We ran r²SCAN+U on Mg30CoMnO32 [P4/mmm] and found that its average volume per atom is 9.4 Å³ per atom.
We ran r²SCAN+U+rVV10 on trigonal Rb3Ag2CrBr9 [P-3m1, no. 164] and found that its minimum Cr–Br interatomic distance is 2.53 Å, its minimum Ag–Br interatomic distance is 2.66 Å and its minimum Rb–Br interatomic distance is 3.73 Å.
We ran PET-MAD-S 1.6 (machine-learned potential) on rhombohedral ordered Mg0.2Cd0.4Hg0.4Te (11-20) [R3m, no. 160] (d_slab = 6.9 Å) and found that its surface formation energy is 0.29 J/m^2.
We ran PBEsol on Heusler HoCu2In and found that its average volume per atom is 17.2 Å³ per atom. Measurements on it find a volume of 17.77 Å³/atom (diffraction).
When LiInZrBr6 [P-31c] is calculated with r²SCAN+rVV10, the average volume per atom is 31.5 Å³ per atom.
We ran r2SCAN on rhombohedral Bi6TaO12 [R-3, no. 148] and found that its a* minus b* in the CIE L*a*b* colour space is 1.2.
When monoclinic Ge3Te2Se [C2/m, no. 12] is calculated with r²SCAN+rVV10 shifted to the HSE06 gap, the computed absorption onset relative to the band gap is 0.02 eV, the direct absorption onset at α = 10 μm⁻¹ is 0.86 eV, the direct contribution to the absorption coefficient at 589 nm is 170 per μm and the photovoltaic efficiency limit of a 0.5 μm film from direct optical transitions is 13.4 %.
When cubic Rh2CuIn [Fm-3m, no. 225] is calculated with r2SCAN, the single-crystal elastic constant C11 is 222 GPa, the single-crystal elastic constant C12 is 169 GPa and the single-crystal elastic constant C44 is 101 GPa.
We ran HSE06 on trigonal TlCrGe2Br8 [P-3, no. 147] and found that its computed minimum direct band gap is 2.58 eV and its computed fundamental gap including spin–orbit effects is 2.35 eV.
When holes in BaTeS2 [Imm2] is calculated with HSE06 + spin-orbit coupling, the maximum PF/τ at 300 K is 3.7 ×10¹⁰ W/(m K² s), the maximum PF/τ at 600 K is 11 ×10¹⁰ W/(m K² s) and the maximum PF/τ at 900 K is 21 ×10¹⁰ W/(m K² s).
We ran r²SCAN+rVV10 on the (001) surface of Ba2SiS4 [Pnma] (ending in Ba over 2 S, BaS2, Si, Si and BaS) and found that its surface formation energy is 0.39 J/m^2.
We ran r2SCAN on monoclinic Na2Tm2B2TeO10 [P21/c, no. 14] and found that its F_vib including zero-point energy at 50 K is 82 meV per atom, its F_vib including zero-point energy at 100 K is 81 meV per atom, its F_vib including zero-point energy at 200 K is 72 meV per atom, its F_vib including zero-point energy at 298 K is 57 meV per atom, its F_vib including zero-point energy at 600 K is -24 meV per atom and its F_vib including zero-point energy at 1000 K is -184 meV per atom.
When triclinic RbH3P2O6 [P-1, no. 2] is calculated with r2SCAN (remark: without LO-TO splitting), the ω_max(Γ) is 2890 cm-1.
When orthorhombic Cu2MgF6 [Pnnm, no. 58] is calculated with r2SCAN, the root-mean-square displacement of Cu along one axis at 0 K is 0.043 Å, the root-mean-square displacement of Mg along one axis at 0 K is 0.052 Å and the root-mean-square displacement of F along one axis at 0 K is 0.062 Å.
When tetragonal VMnRuAl [P4mm, no. 99] is calculated with r2SCAN, the imaginary dielectric function ε2 (interband only) at 3 eV is 22 and the imaginary dielectric function ε2 (interband only) at 5 eV is 10.
We ran PBEsol on NiCo2Ga3 [P4/mmm] and found that its lowest zone-center optical phonon frequency (negative if imaginary) is 113.5 cm-1.
We ran r²SCAN+rVV10 with HSE06 band edges on Al at the Zn position (Al(Zn)) in orthorhombic ZnBeTe2 [Pmn21, no. 31] and found that its zero-phonon transition energy for hole capture by the q = -1 defect is 1.64 eV, its Franck–Condon relaxation energy on hole trapping by the -1 charge state is 0.64 eV, its PL peak position for radiative hole capture by the -1 charge state is 1.00 eV and its 300 K emission peak width (FWHM) for capture of a VBM hole by the -1 charge state is 0.44 eV.
We ran r2SCAN on monoclinic Ta2S [C2/m, no. 12] and found that its middle principal plasma frequency normalised by the highest is 0.92, its solar absorptance of a flat surface is 43 %, its luminous transmittance in daylight (200 nm film) is 0.00 %, its Q_LSP (−ε′/ε″) at 555 nm is 0.00, its 555 nm reflectivity is 52 % and its ΔR between polarizations at 555 nm is 3 points.
When hexagonal RbKHgP [P63mc, no. 186] is calculated with HSE06, the lowest zone-center optical phonon frequency (negative if imaginary) is -89.67 cm-1.
When monoclinic Ac2P3N7 [C2/c, no. 15] is calculated with r2SCAN, the electron effective mass me* at 13° to [101] is 0.72 m_0, the electron effective mass along [010] is 1.2 m_0 and the electron effective mass me* at 14° to [10−1] is 1.3 m_0.
We ran optB86b-vdW on trigonal ordered MoSe1.25Te0.75 [P3m1, no. 156] (remark: doubtful) and found that its directionally averaged hole effective mass (harmonic mean) is 1.361 m_0.
We ran r²SCAN+rVV10 on K6HgO2 [P-31m] and found that its mean net atomic charge of K from Bader analysis is 0.70 e, its mean net atomic charge of Hg from Bader analysis is -1.18 e and its mean net atomic charge of O from Bader analysis is -1.51 e.
We ran PBEsol+SOC on MnIn [P4/mmm] and found that its D(E) averaged from about 0.2 eV below to about 0.2 eV above EF is 0.642 states/eV per atom, its maximum local spin moment is 2.794 μB and its largest single-atom μ_orb (magnitude) is 0.017 μB.
We ran r²SCAN with HSE06 band edges on a vacant Cu site (Vac(Cu)) in tetragonal Rb2Cu2TiS4 [P42/mcm, no. 132] and found that its acceptor level (0/1-) above Ev is 0.13 eV and its acceptor level (0/1-) below Ec is 2.51 eV.
When SrLa2YS4 [P2/m] is calculated with r2SCAN, the single-crystal elastic constant C46 is 25.0 GPa.
When rhombohedral TlPbTeBr [R3m, no. 160] is calculated with r2SCAN, the lowest zone-center optical phonon frequency (negative if imaginary) is 37.51 cm-1, the direction-averaged lattice contribution to the thermal conductivity at 300 K is 0.401 W/(m·K), the basal-plane (⊥ c) lattice thermal conductivity at T = 300 K is 0.424 W/(m·K), the lattice thermal conductivity κL along c at 300 K is 0.354 W/(m·K) and the directionally averaged lattice thermal conductivity at 300 K without isotope scattering is 0.401 W/(m·K).
When the (110) surface of Au8Ga2Sb [C2/m] (11.2 Å film) is calculated with HSE06, the computed E_gap is 0.00 eV.
We ran r²SCAN+rVV10 on monolayer SnSe2 on NbC(100) and found that its rigid work of separation is 1.08 J/m^2, its vertical distance between the monolayer and the surface is 2.74 Å, its contact work function is 3.78 eV and its change in vacuum level upon adsorption of the 2D material is 1.17 eV.
When tetragonal NiRhPt2 [P4/mmm, no. 123] is calculated with r2SCAN, the Vzz at the Ni nucleus is 3.73 ×10²¹ V/m², the Ni quadrupolar asymmetry parameter ηQ is 0.00, the Ni NQCC (absolute value) is 14.6 MHz, the highest zero-field quadrupole resonance frequency of the Ni nuclei is 7.30 MHz, the Vzz at the Rh nucleus is -2.03 ×10²¹ V/m² and the Rh quadrupolar asymmetry parameter ηQ is 0.00.
We ran r²SCAN shifted to the HSE06 gap on orthorhombic YTaO4 (yttrium tantalate) [Cmc21, no. 36] and found that its refractive index in the long-wavelength limit is 2.04, its optical permittivity ε_opt is 4.15, its n at 589 nm is 2.08, its Δn(λ → ∞) is 0.032, its optical birefringence at 589 nm is 0.035 and its reciprocal dispersive power is 36.
We ran r²SCAN+rVV10 on rhombohedral Ca2BiSb [R3m, no. 160] and found that its DOS at EF is 0.090 per eV per atom.
When orthorhombic Mn2Pd5Au [Pbam, no. 55] is calculated with r2SCAN, the minimum Mn–Pd interatomic distance is 2.73 Å, the closest Pd–Pd contact distance is 2.76 Å and the minimum Pd–Au interatomic distance is 2.77 Å.